With r2SCAN+DMFT at 600 K with a fixed double counting, we obtain for monoclinic N$_{27}$Sc$_{10}$Ti$_{13}$ (space group C2/m) (double counting: fixed, bands: r2scan, kelvin: 600) a minimum of the magnetic-ion character at the VBM and at the CBM (DMFT, 0 if gapless or if the gap is set by a wide band) of 0.00 % and an electronic heat capacity coefficient by DMFT of 10 mJ/(mol K²).
With PBEsol+DMFT at 600 K with a fixed double counting, we obtain for orthorhombic AlTi$_{2}$V (space group Cmcm) (double counting: fixed, bands: pbesol, kelvin: 600) a minimum of the magnetic-ion character at the VBM and at the CBM (DMFT, 0 if gapless or if the gap is set by a wide band) of 0.00 % and an electronic heat capacity coefficient by DMFT of 17.6 mJ/(mol K²).
With r2SCAN+DMFT at 600 K with a fixed double counting, we obtain for CoNi2Be3 (space group P-3m1) (double counting: fixed, bands: r2scan, kelvin: 600) a minimum of the magnetic-ion character at the VBM and at the CBM (DMFT, 0 if gapless or if the gap is set by a wide band) of 0.00 % and an electronic heat capacity coefficient by DMFT of 4.2 mJ/(mol K²).
With r2SCAN+DMFT at 600 K with a fixed double counting, we obtain for TiTe (space group Pnma) (double counting: fixed, bands: r2scan, kelvin: 600) a minimum of the magnetic-ion character at the VBM and at the CBM (DMFT, 0 if gapless or if the gap is set by a wide band) of 0.00 % and an electronic heat capacity coefficient by DMFT of 5.4 mJ/(mol K²).
With PBEsol+DMFT at 600 K with a fixed double counting, we obtain for tetragonal NiRh$_{3}$Zn$_{4}$ (space group P4/mmm) a minimum of the magnetic-ion character at the VBM and at the CBM (DMFT, 0 if gapless or if the gap is set by a wide band) of 0.00 % and an electronic heat capacity coefficient by DMFT of 9.92 mJ/(mol K²).
Calculations on tetragonal CoPb$_{2}$ (space group I4/mcm) with PBEsol+DMFT at 600 K with a fixed double counting yield a minimum of the magnetic-ion character at the VBM and at the CBM (DMFT, 0 if gapless or if the gap is set by a wide band) of 0.00 % and an electronic heat capacity coefficient by DMFT of 13.26 mJ/(mol K²).
With r2SCAN+DMFT at 600 K with a fixed double counting, we obtain for orthorhombic NiPdTi$_{2}$ (space group Pmm2) a minimum of the magnetic-ion character at the VBM and at the CBM (DMFT, 0 if gapless or if the gap is set by a wide band) of 0.00 % and an electronic heat capacity coefficient by DMFT of 12 mJ/(mol K²).
With PBEsol+DMFT at 600 K with a fixed double counting, we obtain for cubic Mn$_{2}$NTi$_{4}$ (space group Fd$\bar{3}$m) (double counting: fixed, bands: pbesol, kelvin: 600) a minimum of the magnetic-ion character at the VBM and at the CBM (DMFT, 0 if gapless or if the gap is set by a wide band) of 0.00 % and an electronic heat capacity coefficient by DMFT of 26.6 mJ/(mol K²).
With r2SCAN+DMFT at 600 K with a fixed double counting, we obtain for rhombohedral CoNi$_{4}$ (space group R$\bar{3}$m) a minimum of the magnetic-ion character at the VBM and at the CBM (DMFT, 0 if gapless or if the gap is set by a wide band) of 0.00 % and an electronic heat capacity coefficient by DMFT of 64.5 mJ/(mol K²).
In experiments on CoSi (P213), the Sommerfeld coefficient is 1 mJ/(mol K²) (at a low temperature, from the heat capacity, on a single crystal). With r2SCAN+DMFT at 600 K with a fixed double counting, we obtain for monoclinic CoSi (cobalt monosilicide) (space group P2$_{1}$/c) (double counting: fixed, bands: r2scan, kelvin: 600) a minimum of the magnetic-ion character at the VBM and at the CBM (DMFT, 0 if gapless or if the gap is set by a wide band) of 0.00 % and an electronic heat capacity coefficient by DMFT of 1.2 mJ/(mol K²).
With PBEsol+DMFT at 600 K with a fixed double counting, we obtain for cubic Cr$_{4}$CH$_{3}$ (space group Pm$\bar{3}$m) (double counting: fixed, bands: pbesol, kelvin: 600) a minimum of the magnetic-ion character at the VBM and at the CBM (DMFT, 0 if gapless or if the gap is set by a wide band) of 0.00 % and an electronic heat capacity coefficient by DMFT of 27.2 mJ/(mol K²).
Calculations on Zr3Fe2CoSn3 (space group P-62m) (double counting: fixed, bands: pbesol, kelvin: 600) with PBEsol+DMFT at 600 K with a fixed double counting yield a minimum of the magnetic-ion character at the VBM and at the CBM (DMFT, 0 if gapless or if the gap is set by a wide band) of 0.00 % and an electronic heat capacity coefficient by DMFT of 29.7 mJ/(mol K²).
With r2SCAN+DMFT at 600 K with a fixed double counting, we obtain for Ti5Si (space group R32) a minimum of the magnetic-ion character at the VBM and at the CBM (DMFT, 0 if gapless or if the gap is set by a wide band) of 0.00 % and an electronic heat capacity coefficient by DMFT of 11.4 mJ/(mol K²).
With PBEsol+DMFT at 600 K with a fixed double counting, we obtain for trigonal C$_{2}$HfTa$_{3}$ (space group P$\bar{3}$m1) a minimum of the magnetic-ion character at the VBM and at the CBM (DMFT, 0 if gapless or if the gap is set by a wide band) of 0.00 % and an electronic heat capacity coefficient by DMFT of 5.76 mJ/(mol K²).
Calculations on monoclinic As$_{4}$Hf$_{3}$Ni$_{4}$ (space group Pm) with PBEsol+DMFT at 600 K with a fixed double counting yield a minimum of the magnetic-ion character at the VBM and at the CBM (DMFT, 0 if gapless or if the gap is set by a wide band) of 0.00 % and an electronic heat capacity coefficient by DMFT of 3.8 mJ/(mol K²).
Calculations on tetragonal Fe$_{2}$MgNiSc$_{4}$ (space group I4/mmm) (double counting: fixed, bands: pbesol, kelvin: 600) with PBEsol+DMFT at 600 K with a fixed double counting yield a minimum of the magnetic-ion character at the VBM and at the CBM (DMFT, 0 if gapless or if the gap is set by a wide band) of 0.00 % and an electronic heat capacity coefficient by DMFT of 46.4 mJ/(mol K²).
With r2SCAN+DMFT at 600 K with a fixed double counting, we obtain for monoclinic FeNiY$_{3}$ (space group C2/m) (double counting: fixed, bands: r2scan, kelvin: 600) a minimum of the magnetic-ion character at the VBM and at the CBM (DMFT, 0 if gapless or if the gap is set by a wide band) of 0.00 % and an electronic heat capacity coefficient by DMFT of 22.5 mJ/(mol K²).
Calculations on Co5SiB2 (space group I4/mcm) with PBEsol+DMFT at 600 K with a fixed double counting yield a minimum of the magnetic-ion character at the VBM and at the CBM (DMFT, 0 if gapless or if the gap is set by a wide band) of 0.00 % and an electronic heat capacity coefficient by DMFT of 39.44 mJ/(mol K²).
With PBEsol+DMFT at 600 K with a fixed double counting, we obtain for tetragonal C$_{2}$Mn$_{7}$Ti$_{10}$ (space group I4/mmm) (double counting: fixed, bands: pbesol, kelvin: 600) a minimum of the magnetic-ion character at the VBM and at the CBM (DMFT, 0 if gapless or if the gap is set by a wide band) of 0.00 % and an electronic heat capacity coefficient by DMFT of 78 mJ/(mol K²).
With PBEsol+DMFT at 600 K with a fixed double counting, we obtain for cementite-type triiron boride (Fe3B) a minimum of the magnetic-ion character at the VBM and at the CBM (DMFT, 0 if gapless or if the gap is set by a wide band) of 0.00 % and an electronic heat capacity coefficient by DMFT of 67.6 mJ/(mol K²).
With PBEsol+DMFT at 600 K with a fixed double counting, we obtain for hexagonal Co$_{3}$GaGe$_{2}$Ti$_{3}$ (space group P$\bar{6}$2m) (double counting: fixed, bands: pbesol, kelvin: 600) a minimum of the magnetic-ion character at the VBM and at the CBM (DMFT, 0 if gapless or if the gap is set by a wide band) of 0.00 % and an electronic heat capacity coefficient by DMFT of 38.7 mJ/(mol K²).
With PBEsol+DMFT at 600 K with a fixed double counting, we obtain for CoRh2 (space group Immm) (double counting: fixed, bands: pbesol, kelvin: 600) a minimum of the magnetic-ion character at the VBM and at the CBM (DMFT, 0 if gapless or if the gap is set by a wide band) of 0.00 % and an electronic heat capacity coefficient by DMFT of 23.1 mJ/(mol K²).
Calculations on orthorhombic B$_{4}$Co$_{4}$LaTh (space group Cmmm) with r2SCAN+DMFT at 600 K with a fixed double counting yield a minimum of the magnetic-ion character at the VBM and at the CBM (DMFT, 0 if gapless or if the gap is set by a wide band) of 0.00 % and an electronic heat capacity coefficient by DMFT of 8 mJ/(mol K²).
With PBEsol+DMFT at 600 K with a fixed double counting, we obtain for cubic Ni$_{2}$Pd$_{3}$ (space group P4$_{1}$32) (double counting: fixed, bands: pbesol, kelvin: 600) a minimum of the magnetic-ion character at the VBM and at the CBM (DMFT, 0 if gapless or if the gap is set by a wide band) of 0.00 % and an electronic heat capacity coefficient by DMFT of 94.0 mJ/(mol K²).
With PBEsol+DMFT at 600 K with a fixed double counting, we obtain for orthorhombic MgNi$_{2}$Sc$_{6}$ (space group Immm) a minimum of the magnetic-ion character at the VBM and at the CBM (DMFT, 0 if gapless or if the gap is set by a wide band) of 0.00 % and an electronic heat capacity coefficient by DMFT of 28.71 mJ/(mol K²).
As measured, NbC0.5 (alloy, orthorhombic) has a Sommerfeld coefficient of 0.839 mJ/(mol K²). Calculations on Nb2C (space group Pbcn) with PBEsol+DMFT at 600 K with a fixed double counting yield a minimum of the magnetic-ion character at the VBM and at the CBM (DMFT, 0 if gapless or if the gap is set by a wide band) of 0.00 % and an electronic heat capacity coefficient by DMFT of 3.36 mJ/(mol K²).
Calculations on orthorhombic In$_{9}$Ni$_{4}$Y$_{11}$ (space group Cmmm) with PBEsol+DMFT at 600 K with a fixed double counting yield a minimum of the magnetic-ion character at the VBM and at the CBM (DMFT, 0 if gapless or if the gap is set by a wide band) of 0.00 % and an electronic heat capacity coefficient by DMFT of 29 mJ/(mol K²).
With PBEsol+DMFT at 600 K with a fixed double counting, we obtain for orthorhombic Fe$_{4}$Si$_{2}$Y (space group Pnnm) a minimum of the magnetic-ion character at the VBM and at the CBM (DMFT, 0 if gapless or if the gap is set by a wide band) of 0.00 % and an electronic heat capacity coefficient by DMFT of 121.1 mJ/(mol K²).
Calculations on tetragonal Co$_{2}$Ge$_{2}$La (space group I4/mmm) with r2SCAN+DMFT at 600 K with a fixed double counting yield a minimum of the magnetic-ion character at the VBM and at the CBM (DMFT, 0 if gapless or if the gap is set by a wide band) of 0.00 % and an electronic heat capacity coefficient by DMFT of 26.40 mJ/(mol K²).
Calculations on monoclinic Mo$_{2}$V (space group C2/m) with PBEsol+DMFT at 600 K with a fixed double counting yield a minimum of the magnetic-ion character at the VBM and at the CBM (DMFT, 0 if gapless or if the gap is set by a wide band) of 0.00 % and an electronic heat capacity coefficient by DMFT of 4.5 mJ/(mol K²).
With r2SCAN+DMFT at 600 K with a fixed double counting, we obtain for Lu13Co18H24 (space group P4/mmm) (double counting: fixed, bands: r2scan, kelvin: 600) a minimum of the magnetic-ion character at the VBM and at the CBM (DMFT, 0 if gapless or if the gap is set by a wide band) of 0.00 % and an electronic heat capacity coefficient by DMFT of 192 mJ/(mol K²).
Calculations on TiNb2C2 (space group C2/c) with r2SCAN+DMFT at 600 K with a fixed double counting yield a minimum of the magnetic-ion character at the VBM and at the CBM (DMFT, 0 if gapless or if the gap is set by a wide band) of 0.00 % and an electronic heat capacity coefficient by DMFT of 8.75 mJ/(mol K²).